First-principles data

[r2SCAN+U+rVV10] Ti(HPO3)2 (P-3, No. 147): volume = 11.4 Å³/atom
[DFT-r2SCAN] Ca8Mg (I4/mmm, No. 139) (remark: metallic, and in good metals electrons carry most of the heat): bulk over shear modulus = 1.91, longitudinal sound speed = 4.49 km/s, transverse sound speed = 2.49 km/s, mean sound speed = 2.78 km/s, Debye temperature = 241 K, minimum lattice thermal conductivity = 0.45 W/(m K)
[DFT-r2SCAN] Sr13Y6F43 (R3): mean electron effective mass = 1.10 m_e
[DFT-r2SCAN] Ti2Mn3Co (R-3m, No. 166): net magnetic moment = 1.22 μB/atom
[DFT-HSE06] Ag3SnAs7 (P2_1/m, No. 11): complexity factor of the holes in HSE06 = 1.8, hole mass in HSE06, in the lightest direction = 0.60 mₑ, hole mass in HSE06, in the heaviest direction = 0.98 mₑ, least vertical distance from the holes' band to the next, near its edge, in HSE06 = 0.10 eV, assured complexity factor of the holes in HSE06 = 1.8, assured density-of-states mass of the holes in HSE06 = 1.14 mₑ
[DFT-r2SCAN] Au8In3 (C2/m, No. 12): elastic constant (C11) = 141 GPa, elastic constant (C12) = 112 GPa, elastic constant (C13) = 105 GPa, elastic constant (C22) = 141 GPa, elastic constant (C23) = 122 GPa, elastic constant (C33) = 120 GPa
[r2SCAN+rVV10] Sr2VS4 (Pnn2): mean on site force constant (Sr) = 72 N/m, mean on site force constant (V) = 302 N/m, mean on site force constant (S) = 113 N/m
[DFT-r2SCAN] Ca2RhPdZn (Imm2, No. 44): mean Bader basin volume (Ca) = 14.2 Å³, mean Bader basin volume (Rh) = 27.9 Å³, mean Bader basin volume (Pd) = 27.1 Å³, mean Bader basin volume (Zn) = 19.5 Å³
[HSE06+SOC] Se (C222_1, No. 20), conduction electrons: highest power factor over relaxation time (with a coefficient of at least 100 microvolt per K, 300 K) = 17 ×10¹⁰ W/(m K² s)
[r2SCAN with HSE06 band edges] Hf2ZrPt4Sb4 (I-42m, No. 121), C atom occupying a Sb lattice site, site 4e at 0 0 0.27, in the growth that favours it most: formation energy with Fermi level in mid gap = 5.97 eV
[DFT-r2SCAN] MgSiP2 (Pna2_1, No. 33), at 300 K: lattice thermal conductivity within one 100 nm grain (a) = 8.5 W/(m K), lattice thermal conductivity within one 100 nm grain (b) = 9.6 W/(m K), lattice thermal conductivity within one 100 nm grain (c) = 8.7 W/(m K)
[DFT-HSE06] zinc blende GaAs, S–Cu complex (S_As–Cu_Ga) (remark: shallow levels aren't counted): highest stable charge = 0 e, lowest stable charge = -1 e
[r2SCAN+rVV10] Na2LiNpBr6 (R3): volume = 29.4 Å³/atom
[DFT-r2SCAN] Ba2Ag5Ge3 (P-4m2, No. 115): field gradient Vzz (Ba) = -1.55 ×10²¹ V/m², field gradient's asymmetry (Ba) = 0.79, quadrupole coupling size (Ba) = 8.84 MHz, highest NQR line (Ba) = 4.86 MHz
[DFT-r2SCAN] Cs3TiF7 (P4/mbm, No. 127): formation energy = -3.43 eV/atom
[DFT-HSE06] Pb4GeS4Se (R3m, No. 160): lowest optical phonon at the zone centre (negative if imaginary) = -52.10 cm⁻¹
[HSE06+SOC] CdSnAsP (R3m, No. 160), conduction electrons: Seebeck coefficient at 600 K (doping 1e+18 per cm³) = -35 μV/K, Seebeck coefficient at 600 K (doping 1e+19 per cm³) = -68 μV/K, Seebeck coefficient at 600 K (doping 1e+20 per cm³) = -61 μV/K
[DFT-r2SCAN] SrCu4Ge2 (Cmmm, No. 65): permittivity at 633 nm (ε1) = -7.2, permittivity at 633 nm (ε2) = 13
[DFT-r2SCAN] MnPd5In2 (Fmmm, No. 69): resistivity times mean free path along worst axis = 21.9 ×10⁻¹⁶ Ω m²
[r2SCAN+rVV10] CsHoS2 (P6_3/mmc, No. 194): mean Bader charge (Cs) = 0.78 e, mean Bader charge (Ho) = 1.98 e, mean Bader charge (S) = -1.38 e
[DFT-HSE06] scheelite ZrGeO4, Al atom occupying a Ge lattice site (remark: further charges may be stable): transition level above valence band (+2/+1) = 0.10 eV, transition level below conduction band (+2/+1) = 5.68 eV, transition level above valence band (+1/-1) = 0.89 eV, transition level below conduction band (+1/-1) = 4.89 eV
[EAM (force field)] ZrNi5 (Cmmm), +1.6% uniaxial strain along [010], other dimensions held: lowest optical phonon at the zone centre (negative if imaginary) = 124.3 cm⁻¹
[r2SCAN+SOC] Zr2Pd2InSb (I-42d, No. 122) (remark: The undoped crystal's own electrons and holes change the coefficient by 10 μV/K or more up to 10¹⁹ per cm³ at 600 K and up to 10²⁰ at 900 K, and the second set's often at heavier doping and lower temperature too. Those values, of which some even have their sign reversed, hang on the gap, and on giving electrons and holes the same relaxation time. HSE06 gives these bands a gap of 0.63 eV): undoped conductivity over relaxation time (a, 300 K) = 0.00013 ×10¹⁸ per Ω m s, undoped conductivity over relaxation time (a, 600 K) = 0.071 ×10¹⁸ per Ω m s, undoped conductivity over relaxation time (a, 900 K) = 0.76 ×10¹⁸ per Ω m s, undoped conductivity over relaxation time (c, 300 K) = 0.00013 ×10¹⁸ per Ω m s, undoped conductivity over relaxation time (c, 600 K) = 0.069 ×10¹⁸ per Ω m s, undoped conductivity over relaxation time (c, 900 K) = 0.68 ×10¹⁸ per Ω m s
[DFT-HSE06] Cu2InAlTe4 (I-42m, No. 121), (100) face, 6.1 Å film: surface energy = 0.46 J/m2
[DFT-r2SCAN] Ba2MgRh4Sb3 (P-4m2): states at Fermi level with spin-orbit coupling = 0.72 per eV per atom
[mBEEF] rhombohedral LaFeO3: density of states within about 0.2 eV of the Fermi level = 0.151 states/eV per atom, spin polarisation near the Fermi level = -18.45 %, largest spin moment on one atom = 4.154 μB; vs measured: LaFeO3 (orthorhombic perovskite, Pnma): ordered moment 4.6 μB (for Fe)
[DFT-r2SCAN] Zn3Cd3SeTe5 (P3m1): density = 5.609 g/cm³, mean distance to the nearest neighbour = 2.683 Å, lattice constant a = 4.412 Å, lattice constant c = 21.96 Å, mean distance from the Zn site to its 4 nearest neighbours = 2.661 Å
[r2SCAN+rVV10] TaTe2H (R3m, No. 160), neutral H self-interstitial, 28-atom cell: computed widest gap near the Fermi level = 1.250 eV, computed gap between filled and empty levels = 0.000 eV
[DFT-HSE06] K2S2 (P-62m, No. 189): computed band gap = 2.57 eV
[r2SCAN+rVV10] rock salt ThSb: density = 9.18 g/cm³, cohesive energy = 5.66 eV/atom, states at Fermi level = 0.73 per eV per atom
[LDA (VWN)] 1T-TiTe2 (P-3m1, No. 164): computed band gap = 0.00 eV; vs measured: band gap 0 eV (metallic, no gap)
[strained cells' levels (r2SCAN, without spin-orbit coupling)] AgScSe2 (P3m1, No. 156), temperature: 900, bands: hse06, carriers: electrons, doping: 19: electrons' deformation potential = 1.4 eV